DFT (PBEsol) run on TiSSe in I212121, -1% uniaxial strain along [010] finished: volume = 25.3 Å³ per atom
DFT (r2SCAN) run on NaCl-type RaO finished: volume = 23.5 Å³ per atom
hybrid DFT (HSE06) run on HfAg₂SeO₆ in R3 finished: volume = 13.2 Å³ per atom
PBE+D3 run on cubic Hf₃N₄ finished: volume = 10.6 Å³ per atom [measured: volume = 10.75 Å³/atom (diffraction)]
MACE-MPA-0 (machine-learned potential) run on Sn₂In in I4/mmm (remark: doubtful: it relaxed to a cell whose proportions differ from the given one's by over 8%) finished: volume = 27.6 Å³ per atom
DFT (r2SCAN) run on Zn₃P₂O₈ in P-1, under uniaxial strain of -0.75% in the [010] direction finished: volume = 11.2 Å³ per atom [measured: unstrained Zn3P2O8 (C2/c): volume = 12.80 Å³/atom (diffraction)]
r2SCAN+SOC run on PbSn₃Rh₂ in Fmm2, at p = 6 GPa finished: volume = 19.4 Å³ per atom
DFT (r2SCAN) run on SiGeO₄ in I-4 finished: volume = 15.3 Å³ per atom
DFT (r2SCAN) run on Ga6Al in P4/mmm finished: volume = 18.1 Å³ per atom
DFT (r2SCAN) run on GaMn₆YGe₅ in P-6m2 finished: volume = 15.3 Å³ per atom
DFT (r2SCAN) run on CaSrO₂ in P4/mmm, 3/3 superlattice finished: volume = 15.7 Å³ per atom
r2SCAN+rVV10 run on C₁₂H₁₀Cl₂N₂ in P2₁/c finished: volume = 10.2 Å³ per atom
DFT (r2SCAN) run on Pd₃BaH₆ in R3 finished: volume = 12.0 Å³ per atom
DFT (r2SCAN) run on Zn₃AgPd₂ in P4/mmm, ISPIN = 1 finished: volume = 14.5 Å³ per atom
DFT (r2SCAN) run on Ga₃PdMg₃Si₂ in P-62m finished: volume = 17.1 Å³ per atom
r2SCAN+rVV10 run on TiS2 in P63mc finished: volume = 19.6 Å³ per atom [measured: TiS2 (C2/m): volume = 39.12 Å³/atom (diffraction)]
DFT (r2SCAN) run on CuRh₂Mg₃Y₃ in P-62m finished: volume = 20.7 Å³ per atom
DFT (r2SCAN) run on Zn₄PdBa₂Ge₃ in P-4m2 finished: volume = 21.3 Å³ per atom
DFT (PBEsol) run on SnFeAg₂S₄ in Fmm2, biaxially strained by +2% in the (001) plane finished: volume = 22.1 Å³ per atom [measured: unstrained SnFeAg2S4 (I-42m): volume = 22.57 Å³/atom (diffraction)]
DFT (r2SCAN) run on B2 AlRh in Pm-3m finished: volume = 13.2 Å³ per atom
DFT (r2SCAN) run on Al₂CS in I-42d finished: volume = 15.2 Å³ per atom
optB88-vdW run on ScGe2SbSe5 in P3m1 finished: volume = 26.6 Å³ per atom
hybrid DFT (HSE06) run on Al₂ZnNiIr₂Ti₃ in Amm2 finished: volume = 14.5 Å³ per atom
DFT (r2SCAN) run on ZnNaCs₂F₆ in Fm-3m, biaxially strained by +1% in the (111) plane finished: volume = 16.7 Å³ per atom